DFT results

Within r2SCAN+rVV10, ThCl₂F₂ (#87) is found to have a volume of 22.7 Å^3/atom.
Within r2SCAN, Cs₂KCeF₆ (#225) is found to have a volume of 22.5 Å^3/atom.
fluorite-type strontium dichloride (#225) was studied in PBEsol, where its volume equals 27.4 Å^3/atom. As measured, it has a volume of 28.23 Å³/atom (diffraction).
Within PET-OMat-S (machine-learned potential), GaAlN2 (P3m1) (-2.4% biaxial strain in the (0001) plane) is found to have a volume of 10.8 Å^3/atom.
Within rev-vdW-DF2, plumbic iodide (#166) is found to have a volume of 48.2 Å^3/atom.
RbTlCl₂ (#123) was studied in r2SCAN+rVV10, where its volume equals 28.2 Å^3/atom.
Within r2SCAN, La₂Ni₂I (#2) is found to have a volume of 26.4 Å^3/atom.
B2 LaMg was studied in r2SCAN, where its volume equals 31.5 Å^3/atom. Experiment gives it a volume of 31.05 Å³/atom (diffraction).
zinc monoxide (#216) was studied in rSCAN, where its volume equals 11.8 Å^3/atom. Measurements on ZnO (P63mc) find a volume of 11.90 Å³/atom (293 K, diffraction).
K₄ClF₃ (#221) was studied in PBEsol, where its volume equals 22.3 Å^3/atom.
Rb₂CuTaS₄ (#5) was studied in r2SCAN+rVV10, where its volume equals 27.4 Å^3/atom. In experiments on Rb2CuTaS4 (Fddd), the volume is 28.19 Å³/atom (diffraction).
cristobalite-like boron orthophosphate (+3% equibiaxial strain in (100)) was studied in PBEsol, where its volume equals 11.3 Å^3/atom. Experiment gives unstrained BPO4 (I-4) a volume of 10.38 Å³/atom (diffraction).
magnesium metasilicate (#167) was studied in MACE-MPA-0+D3(BJ) (machine-learned potential), where its volume equals 10.6 Å^3/atom. Experimentally, MgSiO3 (Pbca) has a volume of 10.39 Å³/atom (diffraction).
Within r2SCAN+U, CoScF6 (P-1) is found to have a volume of 13.3 Å^3/atom.
Within HSE06+D3, InSbTe₃ (#160) is found to have a volume of 29.9 Å^3/atom.
Mg₃OsH₆ (#194) was studied in r2SCAN, where its volume equals 10.4 Å^3/atom.
Mg₂V₃N₅ (#2) was studied in r2SCAN, where its volume equals 9.2 Å^3/atom.
indium(II) telluride (#225) (-2% equibiaxial strain in (111)) was studied in PBEsol, where its volume equals 28.7 Å^3/atom. Experiment gives unstrained InTe (Fm-3m) a volume of 29.22 Å³/atom (diffraction).
Within r2SCAN, B₂NP (#156) (P = 3 GPa) is found to have a volume of 8.7 Å^3/atom.
In₃Ga₂P₂As₃ (#160) (P = 3 GPa) was studied in PET-MAD-S 1.6 (machine-learned potential), where its volume equals 24.0 Å^3/atom.
Within r2SCAN, ZrBe2 (Imma) is found to have a volume of 13.7 Å^3/atom.
Within LDA, B2 YIr is found to have a volume of 18.9 Å^3/atom. Measurements on YIr (Pm-3m) find a volume of 19.65 Å³/atom (diffraction).
Within r2SCAN, K₆Cu₂O₅ (#12) is found to have a volume of 19.2 Å^3/atom.
Within r2SCAN, HfTiZr₂O₈ (#21) is found to have a volume of 13.5 Å^3/atom.
Na₂Ca₃AgAs₃ (#38) was studied in HSE06, where its volume equals 23.4 Å^3/atom.
Within PET-OMAD-S (machine-learned potential), SrPbMo₂O₈ (#82) is found to have a volume of 14.5 Å^3/atom.
Within r2SCAN, Na₄CuO₄ (#87) is found to have a volume of 13.2 Å^3/atom.
Within LDA, RuRhAgCu (#216) (remark: doubtful) is found to have a volume of 13.5 Å^3/atom.
lanthanum aluminum germanide (#109) (P = 1 GPa) was studied in PET-OMat-S (machine-learned potential), where its volume equals 23.3 Å^3/atom. Measurements on LaAlGe (I41md) at ambient pressure find a volume of 23.23 Å³/atom (diffraction).
PbMgTi₂O₆ (#148) was studied in r2SCAN, where its volume equals 13.5 Å^3/atom.
Within r2SCAN, sulvanite-type copper vanadium selenide is found to have a volume of 21.7 Å^3/atom.
trilithium antimonide (#225) (under uniaxial strain of -0.75% in the [111] direction) was studied in MACE-MPA-0 (machine-learned potential), where its volume equals 17.5 Å^3/atom. In the lab, unstrained Li3Sb (Fm-3m) shows a volume of 17.75 Å³/atom (diffraction).